Computed values

Q: What does AMSET without the carriers' screening of phonons (r²SCAN's bands fitted to HSE06's, with spin-orbit coupling) give for rhombohedral SbSiTe3 (space group R-3, No. 148) (temperature: 300, bands: hse06, carriers: holes, doping: 19)?
A: The mobility of holes at 300 K by AMSET is 49 cm²/(V s), the mobility of holes at 300 K by AMSET along the second-best axis is 35 cm²/(V s), the share of polar phonons in the pure crystal's scattering of holes at 300 K is 93 %, the rate at which polar phonons scatter holes in the pure crystal at 300 K is 63.2 per ps, the mobility with 10¹⁹ holes per cm³ at 300 K by AMSET is 41 cm²/(V s) and the conductivity with 10¹⁹ holes per cm³ at 300 K by AMSET is 65 S/cm.
Experiment gives SbSiTe3 (R-3) a hole mobility of 60 cm²/(V s) (polycrystal, 5.6e+19 carriers per cm³, 295 K, Hall mobility).